Calculated properties

[r2SCAN+rVV10] KAgLaCl5 (space group C2/c): energy above the convex hull = 115 meV per atom, crystal binding energy relative to isolated atoms = 3.94 eV atom⁻¹, ρ_calc = 3.14 g/cm3
[HSEsol] Mg3CdS4 (space group P-43m), -0.75% uniaxial strain parallel to [001]: calculated bandgap = 3.71 eV
[PBE0] θ-Al2O3, aluminum vacancy paired with a gallium dopant on an aluminum site (VAl–GaAl): (+/0) charge transition level above the VBM = 0.73 eV, (0/-) charge transition level above the VBM = 1.55 eV, (-/2-) charge transition level above the VBM = 1.96 eV
[MACE-MPA-0 (machine-learned potential)] Ba4SbP (space group P4/mmm): atomic volume = 42.1 Å3/atom
[r2SCAN shifted to the HSE06 gap] Rb4B9Se9 (space group P-1): refractive index n (λ → ∞) = 2.03, optical permittivity ε_opt = 4.11, RI at 589 nm = 2.11, Δn(λ → ∞) = 0.026, birefringence at 589 nm = 0.030, Abbe number = 16
[HSE06 with spin–orbit coupling] Zr3TiS8 (space group R-3m), electron transport: Seebeck coefficient at 900 K and a carrier concentration of 1e+18 cm⁻³ = -685 μV/K, Seebeck coefficient at 900 K and a carrier concentration of 1e+19 cm⁻³ = -496 μV/K, Seebeck coefficient at 900 K and a carrier concentration of 1e+20 cm⁻³ = -306 μV/K, Seebeck coefficient at 900 K and a carrier concentration of 1e+21 cm⁻³ = -140 μV/K
[DFT (r2SCAN)] TiCoGa (space group P-62m) (remark: the magnetic order is undecided): site magnetic moment (max.) = 0.93 μB, μ0M = 0.03 T, abs((N_↑ − N_↓)/(N_↑ + N_↓)) at EF = 12 %, energetic preference for ferromagnetism over the lowest-lying alternative ordering = -15 meV per magnetic atom
[a dielectric-dependent hybrid with spin–orbit coupling] LaLuO3–Sr0.5Ba0.5ZrO3 heterointerface on LaLuO3(001): valence band offset Ev(first layer) − Ev(second layer) = 0.673 eV, calculated bandgap of the first layer = 6.562 eV, calculated bandgap of the second layer = 5.488 eV
[r2SCAN+rVV10] La8PTe4S3 (space group R-3m): absorption cross section per unit volume of a small sphere in water from 400 to 700 nm = 16 μm²/μm³, absorption cross section per unit volume of a small sphere in water from 700 to 1350 nm = 18 μm²/μm³
[HISS+SOC] Ga5AlP4As2(010) surface (space group Cm), 5.8 Å slab: calculated bandgap = 1.30 eV
[DFT (r2SCAN)] Ni12AgSb3 (space group P4/mmm): average atomic basin volume of nickel from Bader analysis = 11.4 Å3, average atomic basin volume of silver from Bader analysis = 14.6 Å3, average atomic basin volume of antimony from Bader analysis = 16.1 Å3
[hybrid DFT (HSE06)] corundum-type Mg4Ta2O9, at a pressure of 12 GPa: calculated bandgap = 6.00 eV
[hybrid DFT (HSE06)] CoCrO4 (space group Pnma): calculated bandgap = 2.41 eV
[DFT (r2SCAN)] alpha-ZrW2O8: Pugh's ductility index (B/G) = 3.08, longitudinal acoustic velocity = 5.35 km/s, speed of sound (transverse waves) = 2.55 km/s, vm = 2.86 km/s, θD = 327 K, κph,min = 0.85 W/(m·K); vs measured: Debye temperature 311 K (calorimetric, low-temperature heat capacity)
[r2SCAN+rVV10] SrSc2Te4 (space group Cmcm): electron band mass = 0.54 m_0
[DFT (r2SCAN)] AgZnGaS3 (space group Cm), 300 K: 100 × F_cubic/F_harmonic at classical thermal displacements = 21, Γ_4ph as a percentage of Γ_total for heat-carrying phonons = 29, coherences' conductivity κC as a percentage of total lattice thermal conductivity = 3